First-principles data

PBEsol predicts that Sc2GeO5 (C2/c, no. 15) (-2% [010] uniaxial strain) (remark: without LO-TO splitting) has a highest Γ-point phonon frequency of 836 1/cm.
PBEsol gives ordered CdSe0.8Te0.2 (R-3m, no. 166) (remark: without LO-TO splitting) a highest Γ-point phonon frequency of 161 1/cm.
r2SCAN gives GdNiSb (F-43m) (remark: without LO-TO splitting) a highest Γ-point phonon frequency of 165 1/cm.
PBEsol gives OsSi4Sb4 (P1) (remark: without LO-TO splitting) a highest Γ-point phonon frequency of 416 1/cm.
r2SCAN predicts that GaB2N3 (P3m1, no. 156) (remark: without LO-TO splitting) has a highest Γ-point phonon frequency of 1195 1/cm.
r2SCAN predicts that La2SrS2F4 (I4/mmm, no. 139) (+1% (001) biaxial strain, out-of-plane dimension fixed) (remark: without LO-TO splitting) has a highest Γ-point phonon frequency of 371 1/cm.
r2SCAN gives TiSrF6 (R-3, no. 148) (remark: without LO-TO splitting) a highest Γ-point phonon frequency of 624 1/cm.
PET-OMAD-S (machine-learned potential) gives TiSe2 (Pbcn, no. 60) (biaxially strained by -0.8% in the (001) plane) (remark: without LO-TO splitting) a highest Γ-point phonon frequency of 313 1/cm.
PBEsol predicts that cubic GaN (+1.5% [111] uniaxial strain) (remark: without LO-TO splitting) has a highest Γ-point phonon frequency of 533 1/cm. As measured, unstrained GaN (F-43m) has a highest zone-centre phonon of 552 cm⁻¹.
r2SCAN predicts that Sn2Mg3Ba (C2/m, no. 12) (remark: without LO-TO splitting) has a highest Γ-point phonon frequency of 287 1/cm.
r2SCAN gives GaAl4P5 (Imm2) (remark: without LO-TO splitting) a highest Γ-point phonon frequency of 455 1/cm.
PET-MAD-S 1.6 (machine-learned potential) gives CuPo (F-43m) (remark: without LO-TO splitting) a highest Γ-point phonon frequency of 181 1/cm.
rVV10 gives TiZrSe2Te2 (P3m1, no. 156) (+1% uniaxial deformation along [11-20], cell otherwise fixed) (remark: without LO-TO splitting) a highest Γ-point phonon frequency of 258 1/cm.
PBEsol predicts that ordered Sn0.6Ge0.4 (Imm2, no. 44) (at a pressure of 1 GPa) (remark: without LO-TO splitting) has a highest Γ-point phonon frequency of 231 1/cm.
HSE06 gives cubic Laves phase V2Hf (remark: without LO-TO splitting) a highest Γ-point phonon frequency of 146 1/cm.
PET-MAD-S 1.6 (machine-learned potential) predicts that AlRuTa2N2 (P4/nmm, no. 129) (remark: without LO-TO splitting) has a highest Γ-point phonon frequency of 619 1/cm.